According to DFT-PBEsol, a thin film exposing the (010) face of Ba2GeSi (~8 Å thick, indexed on the ordered crystal's axes) has an a of 4.169 angstrom, a b lattice parameter of 11.98 angstrom, a mean nearest-neighbour (NN) spacing of 2.928 angstrom and a thickness excluding van der Waals radii of 4.852 angstrom.
According to DFT-PBEsol, Na2O (space group Fm-3m) (at 5 GPa) has an a of 5.375 angstrom, a calculated density of 2.651 g cm⁻³, a mean nearest-neighbour (NN) spacing of 2.327 angstrom, a smallest first-neighbour distance of sodium of 2.327 angstrom, a d_max from Na to its first coordination shell of 2.327 angstrom and a relative volume variation of -8.138 %. In the lab, Na2O (Fm-3m) at ambient pressure shows a density of 2.395 g/cm³. In the lab, Na2O (fluorite, Fm-3m) at ambient pressure shows a = 5.55 Å (X-ray diffraction).
At the DFT-PBEsol level, tetragonal C3Si2Ti (space group #119) (+1% biaxial strain parallel to (001)) shows an a of 3.175 angstrom, a c of 13.47 angstrom, a calculated density of 3.426 g cm⁻³, a mean nearest-neighbour (NN) spacing of 1.922 angstrom, a smallest first-neighbour distance of silicon of 1.898 angstrom and a d_max from Si to its first coordination shell of 1.921 angstrom.
At the DFT-PBEsol level, tetragonal ScInN2 (scandium indium nitride) (space group #115) (-1% biaxial strain parallel to (001)) shows an a of 3.459 angstrom, a c of 4.904 angstrom, a calculated density of 5.314 g cm⁻³, a mean nearest-neighbour (NN) spacing of 2.102 angstrom, a smallest first-neighbour distance of indium of 2.157 angstrom and a d_max from In to its first coordination shell of 2.157 angstrom.
At the DFT-PBEsol level, trigonal MgZnSe2 (magnesium zinc selenide) (space group #156) (-1.5% biaxial strain parallel to (0001)) shows an a of 4.020 angstrom, a c of 6.784 angstrom, a calculated density of 4.331 g cm⁻³, a mean nearest-neighbour (NN) spacing of 2.460 angstrom, a smallest first-neighbour distance of magnesium of 2.512 angstrom and a d_max from Mg to its first coordination shell of 2.577 angstrom.
At the DFT-PBE level, a substitutional Ge impurity at the P site in rhombohedral Al2NP (space group #160) (25% Ge doping) shows an a of 3.428 angstrom, a c of 18.05 angstrom, an average distance from the dopant site to its 4 nearest neighbors of 2.384 angstrom and a relative change in volume per atom of 0.183 %.
At the DFT-PBEsol level, rhombohedral Sc2InAlN4 (scandium indium aluminum nitride) (space group #160) shows an a of 3.129 angstrom, a c of 30.54 angstrom, a calculated density of 5.535 g cm⁻³ and a mean nearest-neighbour (NN) spacing of 2.184 angstrom.
According to DFT-PBEsol, A15 Mo3Ge (space group Pm-3n) has an a of 4.908 angstrom, a calculated density of 10.12 g cm⁻³ and a mean nearest-neighbour (NN) spacing of 2.527 angstrom. As measured, it has a = 4.93 Å (cubic) and a density of 9.7 g/cm³ (cubic).
At the DFT-PBEsol level, hexagonal close-packed Tc shows an a of 2.722 angstrom, a c of 4.355 angstrom, a calculated density of 11.63 g cm⁻³ and a mean nearest-neighbour (NN) spacing of 2.685 angstrom. In the lab, Tc (P63/mmc) shows a = 2.738, c = 4.393 Å (hcp (Mg type), 298 K) and a density of 11.5 g/cm³ (at STP).
At the DFT-PBEsol level, monoclinic Pt3NiSi4 (platinum nickel silicide) (space group #11) shows an a of 5.450 angstrom, a b lattice parameter of 3.536 angstrom, a c of 11.74 angstrom, a calculated density of 11.11 g cm⁻³, a mean nearest-neighbour (NN) spacing of 2.365 angstrom and a conventional unit cell angle β of 90.21 °.
According to DFT-PBEsol, tetragonal AlB2N2P (space group #119) has an a of 2.970 angstrom, a c of 12.66 angstrom, a calculated density of 3.200 g cm⁻³, a mean nearest-neighbour (NN) spacing of 1.766 angstrom, a smallest first-neighbour distance of boron of 1.706 angstrom and a d_max from B to its first coordination shell of 1.907 angstrom.
At the DFT-PBEsol level, fluorite-type PtSn2 (space group Fm-3m) (-1.5% uniaxial strain along [111]) shows an a of 6.449 angstrom, a calculated density of 10.71 g cm⁻³, a mean nearest-neighbour (NN) spacing of 2.768 angstrom, a smallest first-neighbour distance of platinum of 2.768 angstrom, a d_max from Pt to its first coordination shell of 2.801 angstrom and an average transverse strain of 0.542 %. Measurements on unstrained PtSn2 (fluorite type (C1), Fm-3m) find a = 6.43 Å (298 K).
At the DFT-PBEsol level, YAg (space group Pm-3m) shows an a of 3.581 angstrom, a calculated density of 7.116 g cm⁻³ and a mean nearest-neighbour (NN) spacing of 3.101 angstrom. Experiment gives it a = 3.61 Å (diffraction).
At the DFT-PBE level, Ge3Si3N8 (space group Imm2) (-1% biaxial strain in the (001) plane) shows an a of 5.622 angstrom, a b lattice parameter of 5.646 angstrom, a c of 8.114 angstrom, a calculated density of 5.340 g cm⁻³, a mean nearest-neighbour (NN) spacing of 1.863 angstrom and a smallest first-neighbour distance of germanium of 1.862 angstrom.
According to DFT-PBEsol, rocksalt OSr (space group #225) has an a of 5.134 angstrom, a calculated density of 5.086 g cm⁻³ and a mean nearest-neighbour (NN) spacing of 2.567 angstrom. Measurements on it find a = 5.16 Å (cubic) and a density of 5.009 g/cm³ (rock salt, polycrystal).
According to DFT-PBEsol, orthorhombic SrCl2 (strontium chloride) (space group #58) has an a of 6.616 angstrom, a b lattice parameter of 6.650 angstrom and a c of 4.445 angstrom.
According to rev-vdW-DF2, Sn2MgO3 (space group P4/nmm) has an a of 3.916 angstrom, a c of 13.79 angstrom, a calculated density of 4.864 g cm⁻³ and a mean nearest-neighbour (NN) spacing of 2.165 angstrom.
At the DFT-PBEsol level, cristobalite-type AsBO4 (space group #82) shows an a of 4.513 angstrom, a c of 6.806 angstrom, a calculated density of 3.588 g cm⁻³, a mean nearest-neighbour (NN) spacing of 1.513 angstrom, a smallest first-neighbour distance of arsenic of 1.714 angstrom and a d_max from As to its first coordination shell of 1.714 angstrom. Measurements on AsBO4 (I-4) find a = 4.468, c = 6.81 Å (H0_7) and a density of 3.64 g/cm³ (tetragonal, 298 K).
According to DFT-PBEsol, tetragonal AlBN2 (space group #115) (+1.5% biaxial strain parallel to (001)) has an a of 2.838 angstrom, a c of 4.086 angstrom, a calculated density of 3.321 g cm⁻³, a mean nearest-neighbour (NN) spacing of 1.705 angstrom, a smallest first-neighbour distance of boron of 1.657 angstrom and a d_max from B to its first coordination shell of 1.657 angstrom.
At the DFT-r2SCAN level, tetragonal TiWRuCu intermetallic (space group #99) shows an a of 3.123 angstrom, a c of 5.871 angstrom, a calculated density of 11.49 g cm⁻³ and a mean nearest-neighbour (NN) spacing of 2.588 angstrom.
At the DFT-PBEsol level, monoclinic Cd2S8SeTeZn8 (space group #6) (ε_[100] = -1.5%, uniaxial) shows an a of 6.673 angstrom, a b lattice parameter of 3.949 angstrom, a c of 16.33 angstrom, a calculated density of 4.719 g cm⁻³, a mean nearest-neighbour (NN) spacing of 2.353 angstrom and a smallest first-neighbour distance of sulfur of 2.294 angstrom.
At the rev-vdW-DF2 level, monoclinic AlB5N4P2 (space group #8) shows an a of 14.43 angstrom, a b lattice parameter of 2.807 angstrom, a c of 9.274 angstrom, a calculated density of 2.179 g cm⁻³, a mean nearest-neighbour (NN) spacing of 1.574 angstrom and a conventional unit cell angle β of 126.2 °.
At the DFT-PBEsol level, delafossite CuAlO2 (space group R-3m) (+1% biaxial strain in the (0001) plane) shows an a of 2.879 angstrom, a c of 16.87 angstrom, a calculated density of 5.040 g cm⁻³, a mean nearest-neighbour (NN) spacing of 1.870 angstrom, a smallest first-neighbour distance of copper of 1.853 angstrom and a d_max from Cu to its first coordination shell of 1.853 angstrom. In experiments on unstrained CuAlO2 (R-3m), a = 2.856, c = 16.94 Å (295 K, powder X-ray diffraction). In experiments on unstrained CuAlO2 (rhombohedral, R-3m), the density is 5.104 g/cm³ (X-ray).
According to DFT-PBEsol, trigonal MgZnO2 (magnesium zinc oxide) (space group #156) (ε_[0001] = +1.5%, uniaxial) has an a of 3.252 angstrom, a c of 5.207 angstrom, a calculated density of 4.237 g cm⁻³, a mean nearest-neighbour (NN) spacing of 1.975 angstrom, a smallest first-neighbour distance of oxygen of 1.966 angstrom and a d_max from O to its first coordination shell of 1.994 angstrom.
At the DFT-PBEsol level, rhombohedral CdCuSe2 (cadmium copper selenide) (space group #160) shows an a of 4.010 angstrom, a c of 20.20 angstrom, a calculated density of 5.915 g cm⁻³, a mean nearest-neighbour (NN) spacing of 2.430 angstrom and a shortest interatomic contact of 2.367 angstrom.
According to DFT-r2SCAN, a substitutional Pb impurity at the Ti site in rhombohedral ZrTiN2 (zirconium titanium nitride) (space group #166) (1 out of 7) has an a of 3.202 angstrom, a c of 15.38 angstrom, an average distance from the dopant site to its 6 nearest neighbors of 2.434 angstrom and a relative change in volume per atom of 5.160 %.
At the DFT (LDA) level, a sheet of SnSb2Se2Te2 shows an a of 4.145 angstrom, a mean nearest-neighbour (NN) spacing of 2.902 angstrom and a thickness excluding van der Waals radii of 10.46 angstrom.
At the DFT-PBEsol level, rhombohedral Sb (space group #166) shows an a of 4.322 angstrom, a c of 11.07 angstrom, a calculated density of 6.771 g cm⁻³, a mean nearest-neighbour (NN) spacing of 2.924 angstrom, a smallest first-neighbour distance of antimony of 2.924 angstrom and a d_max from Sb to its first coordination shell of 3.305 angstrom. Experimentally, Sb (R-3m) has a = 4.307, c = 11.273 Å (rhombohedral, hexagonal axes) and a density of 6.68 g/cm³ (grey, 293 K).
According to DFT-PBEsol, orthorhombic HfZrTi2N4 (hafnium zirconium titanium nitride) (space group #65) has an a of 6.220 angstrom, a b lattice parameter of 8.768 angstrom, a c of 3.106 angstrom, a calculated density of 8.264 g cm⁻³ and a mean nearest-neighbour (NN) spacing of 2.185 angstrom.
According to DFT-PBEsol, CsCl-type CsBr (space group Pm-3m) has an a of 4.247 angstrom, a calculated density of 4.613 g cm⁻³, a mean nearest-neighbour (NN) spacing of 3.678 angstrom and an average distance from Br to its 8 nearest neighbors of 3.678 angstrom. In the lab, it shows a = 4.29 Å (cubic CsCl type, quoted experimental value) and a density of 4.43 g/cm³ (CsCl type).
According to DFT-PBEsol, δ′-NNb (-1.2% biaxial strain parallel to (0001)) has an a of 2.923 angstrom, a c of 5.545 angstrom, a calculated density of 8.656 g cm⁻³, a mean nearest-neighbour (NN) spacing of 2.184 angstrom, a smallest first-neighbour distance of nitrogen of 2.184 angstrom and a d_max from N to its first coordination shell of 2.184 angstrom. When unstrained NNb (NaCl type, Fm-3m) is measured, the density is 8.4 g/cm³. When unstrained NNb (hexagonal, P63/mmc) is measured, a = 2.968, c = 5.548 Å.
According to DFT-PBE, trigonal AlGaN2 (aluminum gallium nitride) (space group #156) has an a of 3.173 angstrom, a c of 10.28 angstrom, a calculated density of 4.624 g cm⁻³, a mean nearest-neighbour (NN) spacing of 1.925 angstrom and a shortest interatomic contact of 1.908 angstrom.